DFT results

| Compound | Symmetry | System | Method | Remark | Result | lab value |
|---|---|---|---|---|---|---|
| Li2CaSiO4 | I-42m | at 300 kelvin | r2SCAN | - | lattice thermal conductivity within one 100 nm grain (a) 6.9 W/(m K); lattice thermal conductivity within one 100 nm grain (b) 6.9 W/(m K); lattice thermal conductivity within one 100 nm grain (c) 4.5 W/(m K) | - |
| Dy6IrO12 | R-3 | - | r2SCAN | - | mean electron mass 23.00 m_e | - |
| DyCuS2 | Pnma | - | r2SCAN | - | electron mass (along b) 0.33 m_e; electron mass (along c) 2.9 m_e; electron mass (along a) 3.7 m_e | - |
| 2H-SnS2 | - | pressurized to 4.5 GPa | N12-SX | - | calculated band gap 2.00 eV | SnS2 (P-3m1): band gap 2.28 eV (single crystal, p-type, halogen-free vapor transport, 5% excess sulfur) |
| Ti4SnS8 | R-3m | - | r2SCAN | - | field gradient Vzz (Sn) -4.24 ×10²¹ V/m²; field gradient's asymmetry (Sn) 0.00 | - |
| La2Au4Zn3Ge | P-4m2 | - | r2SCAN | - | interband ε2 (0.5 eV) 108; interband ε2 (0.75 eV) 61; interband ε2 (1 eV) 44; interband ε2 (1.25 eV) 27; interband ε2 (1.5 eV) 22; interband ε2 (2 eV) 21 | - |
| LuMoO4Br | P-1 | - | r2SCAN | - | bulk over shear modulus 2.19; longitudinal sound speed 4.19 km/s; transverse sound speed 2.23 km/s; mean sound speed 2.49 km/s; Debye temperature 288 K; minimum lattice thermal conductivity 0.72 W/(m K) | - |
| CdSb6S8I4 | P-1 | - | r2SCAN+rVV10 | - | electron mass within layers 0.30 m_e; electron density of states mass 0.33 m_e; effective density of conduction states at 300 K 4.8e+18 per cm³; distance to the next conduction band 0.40 eV; hole mass 0.94 m_e; hole mass within layers 0.74 m_e | - |
| Ba2Pd3In5 | Ibam | - | r2SCAN | - | plasma frequency 3.20 eV; rms Fermi velocity 4.29 ×10⁵ m/s; resistivity times mean free path 22.6 ×10⁻¹⁶ Ω m²; lowest plasma frequency 2.68 eV; highest plasma frequency 3.60 eV; resistivity times mean free path along best axis 17.0 ×10⁻¹⁶ Ω m² | - |
| SnNb2O6 | R3m | - | r2SCAN | - | mean phonon frequency (Sn) 106 cm-1; mean phonon frequency (Nb) 249 cm-1; mean phonon frequency (O) 413 cm-1 | - |
| Mn5Si3 | I4mm | - | r2SCAN | - | mean Bader charge (Mn) 0.25 e; mean Bader charge (Si) -0.42 e | - |
| Ta2PtAl3 | P3m1 | - | HSE06 | - | volume 16.5 Å³/atom | - |
| orthorhombic LaFeO3 | - | - | revPBE | in its own antiferromagnetic order | net moment 0.00 μB/atom | saturation moment per atom 0.0088 μB (orthorhombic perovskite, single crystal, in a saturating field, weak ferromagnetic moment of canted antiferromagnet, bulk) |
| Ti5NbO12 | C2/m | - | r2SCAN+U | - | mean Bader charge (Ti) 2.37 e; mean Bader charge (Nb) 2.85 e; mean Bader charge (O) -1.23 e | - |
| Bi3InO6 | R-3 | - | the study of doping limits (r2SCAN, against HSE06's band edges) | - | n-type doping limit below the conduction-band bottom 1.16 eV | - |
| monoclinic GeAs | - | hole transport | r2SCAN with spin–orbit coupling | The undoped crystal's own electrons and holes change the coefficient by 10 μV/K or more up to 10¹⁹ per cm³ at 900 K, and the second set's often at heavier doping and lower temperature too. Those values hang on the gap, and on giving electrons and holes the same relaxation time. r2SCAN usually makes a gap too narrow. HSE06 gives these bands a gap of 0.93 eV | Seebeck coefficient at 300 K (doping 1e+18 per cm³) 472 μV/K; Seebeck coefficient at 300 K (doping 1e+19 per cm³) 277 μV/K; Seebeck coefficient at 300 K (doping 1e+20 per cm³) 108 μV/K; Seebeck coefficient at 300 K (doping 1e+21 per cm³) 24 μV/K | - |
| Cu3VO4 | I-42m | compare: mixture | PBEsol | - | volume in PBEsol 11.26 Å³ per atom; formation energy in PBEsol -1.205 eV per atom | - |
| AgInI4 | I-4 | - | HSE06 | - | calculated least direct gap 2.82 eV; calculated band gap with spin-orbit coupling 2.49 eV; calculated least direct gap with spin-orbit coupling 2.49 eV | - |
| SnSi8C | R3m | - | HSEsol | - | volume 19.0 Å³/atom | - |
| CuZnAuSiTe4 | I-4 | - | HSE06+D3 | - | calculated band gap 0.92 eV | - |
| Pt2Ni3Al5 | C2/m | (001) in-plane biaxial strain of +3% | LDA | - | density of states within about 0.2 eV of the Fermi level 0.388 states/eV per atom | - |
| Sc3PTe2 | C2/c | - | r2SCAN | - | interband ε2 (0.5 eV) 23; interband ε2 (0.75 eV) 19; interband ε2 (1 eV) 12; interband ε2 (1.25 eV) 7.1; interband ε2 (1.5 eV) 6.2; interband ε2 (2 eV) 4.6 | - |
| TaWCo6 | I4mm | - | rSCAN | - | volume 11.5 Å³/atom | - |
| Ru2AuAl3 | Cmmm | - | r2SCAN | - | nearest neighbours (Ru–Al) 2.57 Å; nearest neighbours (Au–Al) 2.62 Å | - |
| wurtzite AlN | P63mc | - | PBEsol+D3(BJ) | - | volume 10.3 Å³/atom | volume 10.43 Å³/atom (diffraction) |
| ordered Ga0.5Al0.5Sb | P-4m2 | - | HSE06 with spin–orbit coupling | - | undoped carriers of each sign (600 K) 3.9e+15 per cm³; undoped carriers of each sign (900 K) 1.3e+17 per cm³ | - |
| calcium titanate-type MgAl2O4 | - | uniaxially strained by +0.75% along [100] | PBEsol | - | lowest optical phonon at the zone centre (negative if imaginary) 109.1 cm⁻¹; mean electronic relative permittivity 3.339; long-wavelength refractive index (mean over directions) 1.827 | unstrained MgAl2O4 (Fd-3m): electronic permittivity 2.95 (square of refractive index, labelled sodium D line); unstrained MgAl2O4 (spinel, Fd-3m): refractive index 1.718 (at 589 nm, red gem spinel) |
| Ba2SrSb2 | P-3m1 | - | r2SCAN+rVV10 | - | calculated band gap 0.49 eV | - |
| Y2Ru | P-62m | - | r2SCAN | - | electrons per atom (filled shells, Y 4d) 2.0; band centre from the Fermi level (filled shells, Y 4d) -1.92 eV; electrons per atom (filled shells, Ru 4d) 7.6; band centre from the Fermi level (filled shells, Ru 4d) -1.81 eV | - |
| Na2U3Po6 | C2/m | - | r2SCAN+rVV10 | - | sizes of spin moments (with spin-orbit coupling, U) 2.51 μB; net spin moment (with spin-orbit coupling) 7.82 μB per formula unit | - |
| Pt2AlO6 | Pnnm | - | r2SCAN | - | states at the Fermi level 0.41 per eV per atom | - |
| NbVGeC | P-3m1 | - | r2SCAN | - | interband ε2 (3 eV) 16; interband ε2 (5 eV) 14 | - |